Simulation summary

When tetragonal Rh₃Ag (P4/mmm) is calculated with DFT (PBEsol), the mean atomic volume is 14.3 Å^3/atom.

When Na2CdSnS4 (I-42m) is calculated with r2SCAN+rVV10, Reuss's bound at 300 K, the Reuss bulk modulus at 300 K from dispersion-corrected r2SCAN is 29 GPa.

When rock-salt cesium fluoride (Fm-3m) (1 GPa) is calculated with HSE06@PBE, the calculated direct band gap is 7.631 eV.

When trigonal PdNiIn₃ (P3m1) is calculated with PET-OMat-S (machine-learned potential), the elastic stiffness constant C44 is 41.98 GPa.

When YPt (Cmcm) is calculated with r2SCAN meta-GGA, the formation energy from the elements is -1.36 eV atom⁻¹. When YPt (phase not stated) is measured, the formation enthalpy is -208 kJ/mol (298 K, high temperature calorimetry).

We ran r2SCAN meta-GGA on orthorhombic LiEuAs (Pnma) and found that its formation energy from the elements is -1.21 eV atom⁻¹.

We ran DFT (PBEsol) on Li4Ge7O16 (R-3m) and found that its magnetization M is 0.00 Bohr magnetons per atom.

When cubic LiMgPtGe (F-43m) is calculated with r2SCAN meta-GGA, the density ρ is 8.35 g cm⁻³, the energy above the lowest-energy combination of other phases is -8 meV atom⁻¹, the cohesive energy E_c is 3.86 eV atom⁻¹ and the density of states at the Fermi level is 0.28 per eV per atom.

We ran r2SCAN meta-GGA on marcasite-type iron diphosphide and found that its incompressibility is 188 GPa.

When triclinic CoAuF₆ (P-1) is calculated with r2SCAN+U, the magnetization M is 0.00 Bohr magnetons per atom.

We ran r2SCAN+rVV10 on rhombohedral scandium chloride (R-3) and found that its highest zone-centre vibrational wavenumber excluding the longitudinal-optical (LO) shift is 358 cm-1, its frequency of the most intense Raman mode in the 120–400 cm⁻¹ range is 277 cm-1, its scattering efficiency S of the strongest band at Raman shifts from 120 to 400 cm⁻¹ is 201.3 10⁻⁹ per cm and steradian, its Raman efficiency summed over all non-longitudinal modes between 120 and 400 cm⁻¹ is 410.0 10⁻⁹ per cm and steradian and its peak area of the strongest Raman mode in the 120–400 cm⁻¹ region normalized to the area of the entire spectrum is 45 %.

When rhombohedral PbHgO₂ (R-3m) is calculated with DFT (PBEsol) (remark: without LO-TO splitting), the top zone-centre optical mode is 624 cm-1.

When MgO (Fm-3m) (+0.8% uniaxial strain along [001]) is calculated with DFT (PBEsol) (remark: without LO-TO splitting), the top zone-centre optical mode is 400 cm-1. When unstrained MgO (rocksalt, Fm-3m) is measured, the highest zone-centre phonon is 396.5 cm⁻¹ (single crystal, 295 K, infrared reflectance).

When orthorhombic LiVF₃ (Pmn2₁) is calculated with r2SCAN+U, the formation energy from the elements is -3.04 eV atom⁻¹.

We ran r2SCAN+rVV10 on monoclinic Cu₂Ga₄Te₇ (C2) and found that its formation energy from the elements is -0.35 eV atom⁻¹.

When tetragonal TiSiS (P4/nmm) is calculated with r2SCAN meta-GGA, the formation energy from the elements is -1.07 eV atom⁻¹.

When ThOs2Al (R-3m) is calculated with r2SCAN meta-GGA (remark: the magnetic order is undecided), the largest atomic magnetic moment is 0.57 μ_B, the J_s is 0.20 T, the magnitude of the spin polarization at the Fermi level is 2 % and the energy by which FM order is favored over the best competing order is 1 meV per magnetic atom.

When La2C2I (C2/c) is calculated with r2SCAN meta-GGA, the net transport spin polarization along the majority-spin direction is 0.0 %, the lowest plasma frequency ω_p along any direction is 0.51 eV, the largest plasma energy ħω_p along any direction is 4.16 eV, the bulk resistivity times mean free path, ρ_0λ is 38.2 10⁻¹⁶ Ω m², the ρλ along the best axis is 16.9 10⁻¹⁶ Ω m² and the resistivity–mean free path product along the least favorable axis is 454.2 10⁻¹⁶ Ω m².

When CuO (P42/mmc) is calculated with r2SCAN meta-GGA, the density ρ is 6.14 g cm⁻³, the energy above the lowest-energy combination of other phases is 9 meV atom⁻¹ and the cohesive energy E_c is 4.11 eV atom⁻¹. Experiment gives CuO (C2/c) a cohesive energy of 744.8 kJ/mol, or 3.86 eV per atom (standard enthalpy of atomisation at 298 K). Experiment gives CuO (tenorite, C2/c) a density of 6.509 g/cm³ (X-ray).

When orthorhombic MnCrCl₄ (Fdd2) is calculated with r2SCAN+U+rVV10, the mean atomic volume is 22.1 Å^3/atom.

We ran DFT (PBE) on Ti3Ta2Os5 (P4/mmm) and found that its mean atomic volume is 15.3 Å^3/atom.

When monoclinic Li₂YBiI₆ (P2₁/m) is calculated with r2SCAN meta-GGA, the calculated band gap is 1.37 eV.

We ran GW (G₀W₀@PBEsol) on alpha-beryllium oxide and found that its calculated band gap is 10.37 eV. Experiment gives BeO (P63mc) a band gap of 10.6 eV (wurtzite).

When orthorhombic Al₃GaSb₂As₂ (Fmm2) is calculated with DFT (PBEsol) (remark: doubtful), the CBM effective mass is 0.14 m₀.

When orthorhombic Mo₃Se₂S₄ (Cmcm) is calculated with r2SCAN+rVV10, the formation energy from the elements is -0.91 eV atom⁻¹.

When stishovite (silica) (ISPIN = 1) is calculated with r2SCAN meta-GGA, the mean atomic volume is 7.8 Å^3/atom. When SiO2 (P42/mnm) is measured, the volume is 7.77 Å³/atom (300 K, diffraction).

When tetragonal LiScSiAs (P4/nmm) is calculated with DFT (PBEsol), the density ρ is 3.90 g cm⁻³ and the density of states at the Fermi level is 0.42 per eV per atom.

When carobbiite (potassium fluoride) ((001)-plane biaxial strain: -1%) is calculated with PBEsol+D3, the mean atomic volume is 18.0 Å^3/atom. Experiment gives unstrained KF (Fm-3m) a volume of 19.11 Å³/atom (diffraction).

When tetragonal hafnium oxide (P4/nmm) is calculated with DFT (PBE), the density ρ is 11.06 g cm⁻³, the energy above the lowest-energy combination of other phases is 248 meV atom⁻¹ and the cohesive energy E_c is 7.44 eV atom⁻¹. Measurements on HfO2 (phase not stated) find a density of 10.2 g/cm³ and a cohesive energy of 7.815 eV per atom (heats of formation).

We ran DFT (PBE) on trigonal InGaAlP₃ (P3m1) (uniaxial [0001] strain of +2.4%, laterally clamped) and found that its CBM effective mass is 0.11 m₀.

When a free-standing 2D crystal of orthorhombic MgSn₅O₆ (Pmm2) (2-layer stack) is calculated with SevenNet-l3i5+D3(BJ) (machine-learned potential), the cleavage energy E_cl is 0.45 J/m2.

We ran r2SCAN meta-GGA on tetragonal ordered Ta₀.₇₅Nb₀.₂₅C (I4/mmm) and found that its min. optical phonon freq. at Γ (imag. as negative) is 123.4 cm-1.